Cu2HgSnTe2Se2 (space group Fmm2, No. 42) | r²SCAN+rVV10 | E_f -0.23 eV/atom
CuAl2O4 spinel | PET-OMATPES (a learned potential that was trained on r²SCAN), at its own relaxed structure and not DFT's | E_f -2.53 eV/atom [lab value: formation enthalpy -1824 kJ/mol (powder, DSC of the reaction with CO)]
Co2IrBr8 (space group P-1) | r²SCAN+U+rVV10 | E_f -0.49 eV/atom
ScVO4 (space group Pnma, No. 62) | r²SCAN+rVV10 | E_f -3.16 eV/atom